Computed values

Ti3B4 (Immm)
functional: DFT (r2SCAN)
energy above the convex hull: 0.0 meV/atom
E_coh: 6.54 eV atom⁻¹
DOS at EF: 0.30 per eV per atom
unrenormalized Sommerfeld coefficient γ0: 4.90 mJ/(mol K²)
ρ: 4.58 g/cm3
measured: density = 4.56 g/cm³ (orthorhombic, theoretical (X-ray) density)

La2RhZn (P2/m, no. 10)
functional: DFT (r2SCAN)
energy above the convex hull: 73 meV/atom
E_coh: 4.21 eV atom⁻¹
DOS at EF: 0.65 per eV per atom
unrenormalized Sommerfeld coefficient γ0: 6.12 mJ/(mol K²)
ρ: 7.39 g/cm3

Nb5PtTa6 (Immm, no. 71)
functional: DFT (r2SCAN)
energy above the convex hull: 10 meV/atom
E_coh: 7.30 eV atom⁻¹
DOS at EF: 0.88 per eV per atom
unrenormalized Sommerfeld coefficient γ0: 25.0 mJ/(mol K²)
ρ: 13.68 g/cm3
formation enthalpy with spin-orbit coupling: -0.170 eV atom⁻¹

AuMnTe4 (P2/m, no. 10)
functional: r²SCAN+rVV10
energy above the convex hull: 13 meV/atom
E_coh: 3.11 eV atom⁻¹
DOS at EF: 0.30 per eV per atom
unrenormalized Sommerfeld coefficient γ0: 4.26 mJ/(mol K²)
ρ: 7.62 g/cm3
formation enthalpy with spin-orbit coupling: -0.227 eV atom⁻¹

Ge2Pt3Si2 (C2/m, no. 12)
functional: DFT (r2SCAN)
energy above the convex hull: 67 meV/atom
E_coh: 5.35 eV atom⁻¹
DOS at EF: 0.25 per eV per atom
unrenormalized Sommerfeld coefficient γ0: 4.06 mJ/(mol K²)
ρ: 11.24 g/cm3
formation enthalpy with spin-orbit coupling: -0.454 eV atom⁻¹

Ga5Bi (Cmmm)
functional: DFT (r2SCAN)
energy above the convex hull: 195 meV/atom
E_coh: 2.56 eV atom⁻¹
DOS at EF: 0.38 per eV per atom
unrenormalized Sommerfeld coefficient γ0: 5.34 mJ/(mol K²)
ρ: 7.34 g/cm3
formation enthalpy with spin-orbit coupling: 0.196 eV atom⁻¹

AmO6Sr2V (Fm-3m, no. 225)
functional: DFT (r2SCAN)
energy above the convex hull: 175 meV/atom
E_coh: 5.72 eV atom⁻¹
DOS at EF: 0.22 per eV per atom
unrenormalized Sommerfeld coefficient γ0: 5.2 mJ/(mol K²)
ρ: 6.82 g/cm3
formation enthalpy with spin-orbit coupling: -2.997 eV atom⁻¹

Ni4P2Tb (P42/mnm, no. 136)
functional: DFT (r2SCAN)
energy above the convex hull: 12 meV/atom
DOS at EF: 0.73 per eV per atom
unrenormalized Sommerfeld coefficient γ0: 11.97 mJ/(mol K²)
ρ: 8.47 g/cm3

Sc3RhAl3Sn2 (P-62m)
functional: DFT (r2SCAN)
energy above the convex hull: 35 meV/atom
E_coh: 4.63 eV atom⁻¹
DOS at EF: 0.30 per eV per atom
unrenormalized Sommerfeld coefficient γ0: 6.39 mJ/(mol K²)
ρ: 5.28 g/cm3
formation enthalpy with spin-orbit coupling: -0.760 eV atom⁻¹

Au2Ca3Zn9 (Immm, no. 71)
functional: DFT (r2SCAN)
energy above the convex hull: 46 meV/atom
E_coh: 2.25 eV atom⁻¹
DOS at EF: 0.36 per eV per atom
unrenormalized Sommerfeld coefficient γ0: 11.8 mJ/(mol K²)
ρ: 7.13 g/cm3
formation enthalpy with spin-orbit coupling: -0.377 eV atom⁻¹

Bi2La3Se (P-3m1, no. 164)
functional: r²SCAN+rVV10
energy above the convex hull: 16 meV/atom
E_coh: 5.03 eV atom⁻¹
DOS at EF: 0.36 per eV per atom
unrenormalized Sommerfeld coefficient γ0: 5.04 mJ/(mol K²)
ρ: 7.55 g/cm3
formation enthalpy with spin-orbit coupling: -1.603 eV atom⁻¹

Ir4La2P3Ti (P-4m2, no. 115)
functional: DFT (r2SCAN)
energy above the convex hull: 113 meV/atom
E_coh: 6.22 eV atom⁻¹
DOS at EF: 0.49 per eV per atom
unrenormalized Sommerfeld coefficient γ0: 11.5 mJ/(mol K²)
ρ: 11.35 g/cm3
formation enthalpy with spin-orbit coupling: -1.085 eV atom⁻¹

AlB2-type Al2Th
functional: DFT (r2SCAN)
energy above the convex hull: 0.0 meV/atom
E_coh: 4.88 eV atom⁻¹
DOS at EF: 0.15 per eV per atom
unrenormalized Sommerfeld coefficient γ0: 1.08 mJ/(mol K²)
ρ: 6.75 g/cm3
formation enthalpy with spin-orbit coupling: -0.513 eV atom⁻¹
measured: density = 6.85 g/cm³ (AlB2 type, powder, X-ray density), formation enthalpy = -140 kJ/mol (298 K, direct synthesis calorimetry)

Au5PdY6 (Cmmm, no. 65)
functional: DFT (r2SCAN)
energy above the convex hull: 43 meV/atom
E_coh: 4.74 eV atom⁻¹
DOS at EF: 0.53 per eV per atom
unrenormalized Sommerfeld coefficient γ0: 15.0 mJ/(mol K²)
ρ: 9.87 g/cm3
formation enthalpy with spin-orbit coupling: -0.934 eV atom⁻¹

Ce2O2Sb (I4/mmm, no. 139)
functional: DFT (r2SCAN)
energy above the convex hull: 0.0 meV/atom
E_coh: 6.16 eV atom⁻¹
DOS at EF: 1.35 per eV per atom
unrenormalized Sommerfeld coefficient γ0: 15.95 mJ/(mol K²)
ρ: 6.92 g/cm3
formation enthalpy with spin-orbit coupling: -2.931 eV atom⁻¹

La3PtSn3 (C2/m, no. 12)
functional: DFT (r2SCAN)
energy above the convex hull: 19 meV/atom
E_coh: 4.90 eV atom⁻¹
DOS at EF: 0.52 per eV per atom
unrenormalized Sommerfeld coefficient γ0: 8.54 mJ/(mol K²)
ρ: 7.96 g/cm3
formation enthalpy with spin-orbit coupling: -1.000 eV atom⁻¹

HfSn3Ti12 (Pmmm, no. 47)
functional: DFT (r2SCAN)
energy above the convex hull: 49 meV/atom
E_coh: 4.73 eV atom⁻¹
DOS at EF: 0.74 per eV per atom
unrenormalized Sommerfeld coefficient γ0: 28.0 mJ/(mol K²)
ρ: 6.29 g/cm3
formation enthalpy with spin-orbit coupling: -0.214 eV atom⁻¹

AuNbNi (C2/m, no. 12)
functional: DFT (r2SCAN)
energy above the convex hull: 45 meV/atom
E_coh: 5.01 eV atom⁻¹
DOS at EF: 0.56 per eV per atom
unrenormalized Sommerfeld coefficient γ0: 3.96 mJ/(mol K²)
ρ: 12.81 g/cm3
formation enthalpy with spin-orbit coupling: -0.199 eV atom⁻¹

La6P2PtS3 (C2/m, no. 12)
functional: r²SCAN+rVV10
energy above the convex hull: 51 meV/atom
E_coh: 6.02 eV atom⁻¹
DOS at EF: 0.56 per eV per atom
unrenormalized Sommerfeld coefficient γ0: 15.8 mJ/(mol K²)
ρ: 6.20 g/cm3
formation enthalpy with spin-orbit coupling: -2.030 eV atom⁻¹

AgBi2SnSe4 (P2/m)
functional: r²SCAN+rVV10
energy above the convex hull: 101 meV/atom
E_coh: 3.11 eV atom⁻¹
DOS at EF: 0.31 per eV per atom
unrenormalized Sommerfeld coefficient γ0: 5.76 mJ/(mol K²)
ρ: 7.71 g/cm3
formation enthalpy with spin-orbit coupling: -0.271 eV atom⁻¹

Ac3Cu2O9Ru (C2/m, no. 12)
functional: r²SCAN+U
energy above the convex hull: 14 meV/atom
DOS at EF: 0.05 per eV per atom
unrenormalized Sommerfeld coefficient γ0: 1.8 mJ/(mol K²)
ρ: 9.07 g/cm3
formation enthalpy with spin-orbit coupling: -2.408 eV atom⁻¹

PtSc (Pnma, no. 62)
functional: DFT (r2SCAN)
energy above the convex hull: 14 meV/atom
E_coh: 6.16 eV atom⁻¹
DOS at EF: 0.56 per eV per atom
unrenormalized Sommerfeld coefficient γ0: 2.62 mJ/(mol K²)
ρ: 10.77 g/cm3
formation enthalpy with spin-orbit coupling: -1.279 eV atom⁻¹
measured: PtSc (CsCl type, Pm-3m): Sommerfeld coefficient = 2.64 mJ/(mol K²); PtSc (phase not stated): formation enthalpy = -209.6 kJ/mol (298 K, high temperature calorimetry)

Mo5Nb4Zr (P4/mmm, no. 123)
functional: DFT (r2SCAN)
energy above the convex hull: 47 meV/atom
E_coh: 6.04 eV atom⁻¹
DOS at EF: 0.77 per eV per atom
unrenormalized Sommerfeld coefficient γ0: 18.0 mJ/(mol K²)
ρ: 9.20 g/cm3

Cu5AgAu2 (Pbam)
functional: DFT (r2SCAN)
energy above the convex hull: 37 meV/atom
E_coh: 3.66 eV atom⁻¹
DOS at EF: 0.27 per eV per atom
unrenormalized Sommerfeld coefficient γ0: 5.12 mJ/(mol K²)
ρ: 12.37 g/cm3
formation enthalpy with spin-orbit coupling: -0.017 eV atom⁻¹

Ir3Zn22 (C2/m, no. 12)
functional: DFT (r2SCAN)
energy above the convex hull: 0.0 meV/atom
E_coh: 2.34 eV atom⁻¹
DOS at EF: 0.27 per eV per atom
unrenormalized Sommerfeld coefficient γ0: 16.2 mJ/(mol K²)
ρ: 9.25 g/cm3
formation enthalpy with spin-orbit coupling: -0.183 eV atom⁻¹

NiRh2Ti2 (Cmc21, no. 36)
functional: DFT (r2SCAN)
energy above the convex hull: 114 meV/atom
E_coh: 5.61 eV atom⁻¹
DOS at EF: 0.55 per eV per atom
unrenormalized Sommerfeld coefficient γ0: 6.45 mJ/(mol K²)
ρ: 8.51 g/cm3

SrPd5Si3 (Cmcm)
functional: DFT (r2SCAN)
energy above the convex hull: 14 meV/atom
E_coh: 4.77 eV atom⁻¹
DOS at EF: 0.36 per eV per atom
unrenormalized Sommerfeld coefficient γ0: 7.65 mJ/(mol K²)
ρ: 7.49 g/cm3

Ga12Ni6Sr (R-3m, no. 166)
functional: DFT (r2SCAN)
energy above the convex hull: 108 meV/atom
E_coh: 3.70 eV atom⁻¹
DOS at EF: 0.26 per eV per atom
unrenormalized Sommerfeld coefficient γ0: 11.8 mJ/(mol K²)
ρ: 7.32 g/cm3

Os3Sn7 (Im-3m, no. 229)
functional: DFT (r2SCAN)
energy above the convex hull: 52 meV/atom
E_coh: 4.67 eV atom⁻¹
DOS at EF: 0.56 per eV per atom
unrenormalized Sommerfeld coefficient γ0: 13.2 mJ/(mol K²)
ρ: 11.1 g/cm3
formation enthalpy with spin-orbit coupling: 0.068 eV atom⁻¹

LaPd5Ga2 (Immm)
functional: DFT (r2SCAN)
energy above the convex hull: 67 meV/atom
E_coh: 4.50 eV atom⁻¹
DOS at EF: 0.44 per eV per atom
unrenormalized Sommerfeld coefficient γ0: 8.40 mJ/(mol K²)
ρ: 9.52 g/cm3

Al3NbZr4 (I4/mcm, no. 140)
functional: DFT (r2SCAN)
energy above the convex hull: 19 meV/atom
E_coh: 5.42 eV atom⁻¹
DOS at EF: 0.62 per eV per atom
unrenormalized Sommerfeld coefficient γ0: 11.76 mJ/(mol K²)
ρ: 5.61 g/cm3

6H-perovskite Ba3Ir2MgO9
functional: DFT (r2SCAN)
energy above the convex hull: 6 meV/atom
E_coh: 5.32 eV atom⁻¹
DOS at EF: 0.18 per eV per atom
unrenormalized Sommerfeld coefficient γ0: 6.5 mJ/(mol K²)
ρ: 7.86 g/cm3
formation enthalpy with spin-orbit coupling: -2.155 eV atom⁻¹